First-principles data

[DFT (r2SCAN)] tetragonal lanthanum platinum germanide (LaPt2Ge2) [No. 139]: wavenumber of the lowest-lying optical phonon at the Brillouin zone centre (negative if imaginary) = -61.77 cm^-1
[DFT (r2SCAN)] orthorhombic ordered In0.2Ga0.8N [No. 44]: wavenumber of the lowest-lying optical phonon at the Brillouin zone centre (negative if imaginary) = 101.5 cm^-1, Tr(κL)/3 at 300 K = 80.82 W/m-K, directionally averaged lattice thermal conductivity at 300 K without isotope scattering = 92.12 W/m-K; vs experiment: In0.2Ga0.8N (alloy, P63mc): thermal conductivity = 4.7 W/(m K) (film, doped, 125 nm, along c, 295 K, time-domain thermoreflectance)
[hybrid DFT (HSE06)] tetragonal LaTiIr2Ga intermetallic [No. 119]: wavenumber of the lowest-lying optical phonon at the Brillouin zone centre (negative if imaginary) = 86.05 cm^-1
[PET-OMAD-S+D3(BJ) (machine-learned potential)] MgCd2HgSe4 [Pmm2]: wavenumber of the lowest-lying optical phonon at the Brillouin zone centre (negative if imaginary) = 21.43 cm^-1, Tr(κL)/3 at 300 K = 1.032 W/m-K, directionally averaged lattice thermal conductivity at 300 K without isotope scattering = 1.040 W/m-K
[DFT-PBEsol] orthorhombic titanium copper boride (Ti2CuB2) [No. 65]: wavenumber of the lowest-lying optical phonon at the Brillouin zone centre (negative if imaginary) = 191.9 cm^-1, electron-phonon coupling strength λ = 0.254, electron mean free path at 300 K = 10.32 nm
[PET-MAD-S 1.6 (machine-learned potential)] tetragonal Sr2ScLaIr intermetallic [No. 123]: wavenumber of the lowest-lying optical phonon at the Brillouin zone centre (negative if imaginary) = 52.32 cm^-1
[SevenNet-0 (machine-learned potential)] trigonal ordered Sn0.25Si1.25Ge0.5C [No. 156]: wavenumber of the lowest-lying optical phonon at the Brillouin zone centre (negative if imaginary) = 44.66 cm^-1
[r2SCAN+D3(BJ)] trigonal calcium aluminum selenide (Ca2Al2Se5) [No. 164], +1.5% biaxial (0001) strain at constant perpendicular cell length: wavenumber of the lowest-lying optical phonon at the Brillouin zone centre (negative if imaginary) = 37.58 cm^-1
[DFT (r2SCAN)] Sr2Ga2Al2TeS7 [Cm], +2.4% uniaxial strain along [100]: wavenumber of the lowest-lying optical phonon at the Brillouin zone centre (negative if imaginary) = 46.62 cm^-1, mean electronic dielectric constant ε∞ = 4.685, polarization-averaged long-wavelength refractive index = 2.164
[hybrid DFT (HSE06)] zinc-blende CdSe [F-43m], -1% biaxial strain in the (110) plane: wavenumber of the lowest-lying optical phonon at the Brillouin zone centre (negative if imaginary) = 164.5 cm^-1
[hybrid DFT (HSE06)] cubic MgHfPd2 intermetallic [No. 225]: wavenumber of the lowest-lying optical phonon at the Brillouin zone centre (negative if imaginary) = 96.89 cm^-1
[DFT (LDA)] tetragonal beryllium lead nitride (BePbN2) [No. 122]: wavenumber of the lowest-lying optical phonon at the Brillouin zone centre (negative if imaginary) = 117.4 cm^-1
[PET-OMat-S (machine-learned potential)] tetragonal Zr3Cu2 intermetallic [No. 139]: wavenumber of the lowest-lying optical phonon at the Brillouin zone centre (negative if imaginary) = 107.4 cm^-1
[DFT (r2SCAN)] tetragonal ordered Sr0.75Ca0.25Br2 [No. 139], uniaxial ε_[001] = +3%, ε⊥ = 0: wavenumber of the lowest-lying optical phonon at the Brillouin zone centre (negative if imaginary) = -32.25 cm^-1
[DFT (r2SCAN)] orthorhombic MgBe4S2Se3 [No. 44], keeping the CdBe4S2Se3 lattice: wavenumber of the lowest-lying optical phonon at the Brillouin zone centre (negative if imaginary) = 66.91 cm^-1, mean electronic dielectric constant ε∞ = 5.088, polarization-averaged long-wavelength refractive index = 2.256
[DFT-PBEsol] β-WB [Cmcm], +0.5% uniaxial strain along [001]: wavenumber of the lowest-lying optical phonon at the Brillouin zone centre (negative if imaginary) = 156.6 cm^-1
[PET-OMat-S+D3(BJ) (machine-learned potential)] orthorhombic NaMg3ZnPAs2 [No. 25]: wavenumber of the lowest-lying optical phonon at the Brillouin zone centre (negative if imaginary) = 29.06 cm^-1
[PET-OMat-S (machine-learned potential)] B2 MnPd [No. 221], +2% isotropic strain within the (110) plane (remark: not the ground state): wavenumber of the lowest-lying optical phonon at the Brillouin zone centre (negative if imaginary) = 168.2 cm^-1
[DFT (r2SCAN)] orthorhombic PtCu2 intermetallic [No. 63]: wavenumber of the lowest-lying optical phonon at the Brillouin zone centre (negative if imaginary) = 97.77 cm^-1
[HSE06+D3] monoclinic YClBr2 [No. 12], +2.25% biaxial (001) strain at constant perpendicular cell length: wavenumber of the lowest-lying optical phonon at the Brillouin zone centre (negative if imaginary) = 36.54 cm^-1
[hybrid DFT (HSE06)] tetragonal Y5In intermetallic [No. 123]: wavenumber of the lowest-lying optical phonon at the Brillouin zone centre (negative if imaginary) = 60.23 cm^-1
[PET-OMAD-S (machine-learned potential)] monoclinic calcium gallium germanide (Ca2Ga3Ge) [No. 8]: wavenumber of the lowest-lying optical phonon at the Brillouin zone centre (negative if imaginary) = 79.85 cm^-1
[DFT-PBEsol] Be2Si2P3Sb [C2]: wavenumber of the lowest-lying optical phonon at the Brillouin zone centre (negative if imaginary) = 128.2 cm^-1
[DFT-PBEsol] orthorhombic ScZr4Cd intermetallic [No. 65], keeping the ScZr4In lattice: wavenumber of the lowest-lying optical phonon at the Brillouin zone centre (negative if imaginary) = 95.64 cm^-1
[hybrid DFT (HSE06)] tetragonal lithium copper gallium selenide (LiCuGa2Se4) [No. 121], ε_[100] = +1%, uniaxial: wavenumber of the lowest-lying optical phonon at the Brillouin zone centre (negative if imaginary) = 72.09 cm^-1
[DFT-PBEsol] Pd2CuSn4 [R-3m], at 1 GPa: wavenumber of the lowest-lying optical phonon at the Brillouin zone centre (negative if imaginary) = 54.35 cm^-1
[DFT-PBEsol] ZnS [P3m1], -2% biaxial strain in the (11-20) plane: wavenumber of the lowest-lying optical phonon at the Brillouin zone centre (negative if imaginary) = 26.51 cm^-1, mean electronic dielectric constant ε∞ = 6.094, polarization-averaged long-wavelength refractive index = 2.469; vs experiment: unstrained ZnS (phase not stated): electronic permittivity = 5.07 (square of refractive index, labelled sodium D line), refractive index = 2.356 (Ag-activated)
[r2SCAN+D3(BJ)] monoclinic HfSe3 (hafnium triselenide) [No. 11], -1.5% biaxial (001) strain at constant perpendicular cell length: wavenumber of the lowest-lying optical phonon at the Brillouin zone centre (negative if imaginary) = 49.33 cm^-1
[hybrid DFT (HSE06)] tetragonal silver manganese lead sulfide (Ag2MnPbS4) [No. 121] (remark: doubtful: it relaxed to a cell whose proportions differ from the given one's by over 8%): wavenumber of the lowest-lying optical phonon at the Brillouin zone centre (negative if imaginary) = 43.91 cm^-1
[DFT-PBEsol] orthorhombic Ir6Zn3ZrAl2 intermetallic [No. 71], -1.5% isotropic strain within the (100) plane: wavenumber of the lowest-lying optical phonon at the Brillouin zone centre (negative if imaginary) = 79.00 cm^-1
[rVV10] triclinic C4H12F4O2Se2Sn2 [No. 2], at 2 GPa: wavenumber of the lowest-lying optical phonon at the Brillouin zone centre (negative if imaginary) = 61.29 cm^-1
[hybrid DFT (HSE06)] orthorhombic KAu2PSe4 [No. 23]: wavenumber of the lowest-lying optical phonon at the Brillouin zone centre (negative if imaginary) = 20.30 cm^-1